Crystal & Symmetry & Case & experiment & Theory & Result \\
\hline
V$_{2}$ZrN$_{3}$ & R32 & - & - & MACE-MPA-0 (machine-learned potential) & lowest zone-center optical phonon frequency (negative if imaginary) -45.81 1/cm \\
K$_{3}$NO$_{4}$ & Pnma & - & - & HSE06 hybrid DFT & ε$_{∞}$ 2.37; refractive index 1.54; birefringence δ 0.006; electronic zero-frequency reflectivity R(0) 0.045; electronic contribution to the polarizability 9.15 Å³ per formula unit \\
Ge$_{3}$TeSe$_{2}$ & P3m1 & - & - & r²SCAN+D4 & formation energy -0.13 eV per atom \\
ordered ScSe$_{0.8}$S$_{0.2}$ & Immm & - & - & r2SCAN meta-GGA & Sc 3d projected DOS at the Fermi level (states/eV per Sc atom) 1.05; Se 4p projected DOS at the Fermi level (states/eV per Se atom) 0.072; S 3p projected DOS at the Fermi level (states/eV per S atom) 0.055 \\
ZnAg$_{3}$ & P6$_{3}$/mmc & - & - & r2SCAN meta-GGA & 11 component of the elastic stiffness tensor in Voigt notation 145 GPa; 12 component of the elastic stiffness tensor in Voigt notation 93.6 GPa; 13 component of the elastic stiffness tensor in Voigt notation 73.3 GPa; 33 component of the elastic stiffness tensor in Voigt notation 170 GPa; 44 component of the elastic stiffness tensor in Voigt notation 14.5 GPa \\
C$_{3}$H$_{2}$Cl$_{3}$N$_{3}$ & P2$_{1}$/c & - & - & r²SCAN+rVV10 & electron effective mass m* 3.70 m_0 \\
diamond-cubic C & - & Fe$_\text{i}$ diffusion, q=0, unpaired electrons: 2 & - & CCSD(T) embedded in RPA+ & migration energy for three-dimensional diffusion 1.11 eV \\
IrLaGe$_{3}$ & I4mm & - & - & PBEsol + spin-orbit coupling & plasma energy ħω_p along a 3.4 eV; c-axis plasma frequency 3.9 eV \\
CdInPSe & R3m & - & - & DFT (PBEsol) & lowest zone-center optical phonon frequency (negative if imaginary) 41.41 1/cm; average lattice thermal conductivity at 300 K 10.12 W/m-K; in-plane (⊥ c) lattice thermal conductivity at 300 K 9.764 W/m-K; Tr(κ$_{L}$)/3 at 300 K with zero isotopic mass variance 10.30 W/m-K \\
C15H14Cl2N2O2 & P-1 & - & - & r²SCAN+rVV10 & n-type DOS effective mass 2.7 m_0; effective conduction band density of states (300 K) 1.1e+20 per cm³; E$_{CB2}$ − E$_{CB1}$ 0.13 eV; hole effective mass 9.2 m_0; hole density-of-states effective mass 9.0 m_0; valence-band effective DOS at 300 K 6.8e+20 per cm³ \\
CdAg$_{2}$SiS$_{4}$ & I-42m & - & CdAg2SiS4 (Pmn21): band gap 2.56 eV (powder, diffuse reflectance) & LC-ωPBE & theoretical lowest direct bandgap 7.181 eV \\
YZnInS3 & Cmcm & - & - & HSE06 hybrid DFT & theoretical bandgap 2.59 eV \\